{"compound": "AgAsSeO6", "space_group": "#149", "method": "r2SCAN", "closest Se–O contact distance [angstrom]": 1.81, "closest As–O contact distance [angstrom]": 1.84, "closest Ag–O contact distance [angstrom]": 2.46}
{"compound": "SnInCu2Ba", "space_group": "#119", "method": "r2SCAN", "phonon resistivity ρph perpendicular to c at T = 300 K [uOhm cm]": 17.82, "phonon contribution to the c-axis resistivity at 300 K [uOhm cm]": 42.37, "EPC constant λ": 0.499, "electron mean free path at 300 K [nm]": 6.740}
{"compound": "Ba3Ag2Si2", "space_group": "C2/m", "method": "r2SCAN", "Ba 5d contribution to N(EF) in states per eV per Ba atom": 0.62, "Ag 4d contribution to N(EF) in states per eV per Ag atom": 0.050, "Si 3p contribution to N(EF) in states per eV per Si atom": 0.93}
{"compound": "Co3RhIr2", "space_group": "#156", "system": "(11-20) face, 3.9 Å film", "method": "vdW-DF-C09", "work function φ [eV]": 4.49}
{"compound": "Cd3PCl3", "space_group": "Pnma", "method": "r2SCAN+rVV10", "occupation n_4d per Cd atom": 10, "occupied Cd 4d band centre relative to the VBM [eV]": -7.47, "occupation n_3p per P atom": 4.5, "occupied P 3p band centre relative to the VBM [eV]": -1.00, "occupation n_3p per Cl atom": 5.7, "occupied Cl 3p band centre relative to the VBM [eV]": -2.78}
{"compound": "La12AgAl3", "space_group": "P4/mmm", "method": "r2SCAN", "closest La–Al contact distance [angstrom]": 3.47, "minimum La–La interatomic distance [angstrom]": 3.48, "closest La–Ag contact distance [angstrom]": 3.53}
{"compound": "TcSrBr6", "space_group": "#12", "method": "r2SCAN+rVV10 shifted to the HSE06 gap", "calculated absorption onset energy minus bandgap [eV]": 0.16, "direct absorption onset at α = 10 μm⁻¹ [eV]": 2.79, "α at 589 nm (direct transitions only) [per μm]": 0.00, "limiting efficiency of a 0.5-micrometre-thick solar cell based on the direct absorption spectrum [%]": 9.2}
{"compound": "Ga2CuZr6", "space_group": "#189", "method": "r2SCAN", "remark": "metallic, and in good metals electrons carry most of the heat", "ratio of bulk modulus to shear modulus": 2.17, "longitudinal acoustic velocity [km s⁻¹]": 5.13, "transverse speed of sound [km s⁻¹]": 2.74, "Debye velocity [km s⁻¹]": 3.07, "θ_Debye [K]": 335, "κph,min [W/(m·K)]": 0.80}
{"compound": "Sn2IrBaGe", "space_group": "#107", "method": "r2SCAN", "formation enthalpy [eV/atom]": -0.58}
{"compound": "AlIn2SbSe6", "space_group": "#15", "method": "r2SCAN+rVV10", "abs(CQ) for Al [MHz]": 7.44, "highest-frequency Al NQR line [MHz]": 2.23, "principal EFG component Vzz at the Sb site [×10²¹ V/m²]": -7.57, "Sb quadrupolar asymmetry parameter ηQ": 0.47, "abs(CQ) for Sb [MHz]": 99.4, "highest-frequency Sb NQR line [MHz]": 28.7}
{"compound": "V3IrO9", "space_group": "#15", "system": "interstitial O", "method": "r2SCAN with HSE06 band edges", "remark": "further charges may be stable", "E(1-/2-) - E_VBM [eV]": 0.47, "E_CBM - E(1-/2-) [eV]": 1.20}
{"compound": "MgS2O6Cl2", "space_group": "#147", "system": "element: S, hole: whole", "method": "r2SCAN, with a whole hole", "S K-edge energy at the first inflection point (full core hole) [eV]": 2477.6, "photon energy of the first S K-edge NEXAFS peak (FCH) [eV]": 2478.0, "cross-section σ at the first sulfur K-edge NEXAFS peak with a full 1s hole [Mb]": 0.321, "energy of the strongest S K-edge peak (full core hole) [eV]": 2481.3}
{"compound": "InAl5P2As4", "space_group": "#156", "system": "-1% uniaxial strain along [1-100]", "method": "DD-r2SCANH", "calculated minimum vertical band gap [eV]": 2.240}
{"compound": "ZrSiPo", "space_group": "P4/nmm", "method": "HSE06", "atomic volume [Å^3/atom]": 24.4}
{"compound": "Au2ScMgSi2", "space_group": "#187", "method": "vdW-DF-cx", "atomic volume [Å^3/atom]": 17.6}
{"compound": "IrScF6", "space_group": "#148", "system": "recoil-free γ-ray resonance absorption by iridium-193", "method": "r2SCAN", "Ir Mössbauer shift δ (w.r.t. Ir metal) [mm/s]": -3.26}
{"compound": "MnGa4CuSe8", "space_group": "#160", "method": "HSE06", "total magnetic moment per atom [μB per atom]": 0.28}
{"compound": "ZnNi2Mn", "space_group": "#139", "method": "PBEsol", "average DOS within approximately ±0.2 eV of the Fermi level [states/eV per atom]": 0.488, "mean carrier speed at the Fermi energy [10⁵ m/s]": 4.434, "near-EF spin polarization [%]": 6.22, "shear modulus (VRH average) [GPa]": 72.04, "Young's modulus (Voigt–Reuss–Hill average) [GPa]": 189.9, "C11 [GPa]": 244.8}
{"compound": "In", "space_group": "Fm-3m", "experiment": "In (I4/mmm): volume = 25.49 Å³/atom (diffraction)", "method": "PET-OMAD-S (machine-learned potential)", "atomic volume [Å^3/atom]": 25.6}
{"compound": "Sn2VS5Se", "space_group": "#156", "method": "rVV10", "total magnetic moment per atom [μB per atom]": 0.11}
{"compound": "C10H3Br2Cl2IN2", "space_group": "#1", "method": "r2SCAN with spin–orbit coupling", "r2SCAN-calculated gap including spin-orbit effects [eV]": 3.23}
{"compound": "SnSc3K3S8", "space_group": "#166", "method": "r2SCAN", "basal-plane hole effective mass [m₀]": 0.61, "hole effective mass along c [m₀]": 8.3}
{"compound": "RbLiPuO3", "space_group": "P21/m", "method": "r2SCAN", "me* [m₀]": 14.00}
{"compound": "Cd5OS4", "space_group": "#119", "system": "substitutional In impurity at the Cd site, site 4e at 0 0 0.22, in the growth that favours it most", "method": "r2SCAN with HSE06 band edges", "remark": "further charges may be stable", "formation energy at the VBM for charge state +1 [eV]": -1.08, "formation energy at the VBM for charge state 0 [eV]": 0.64}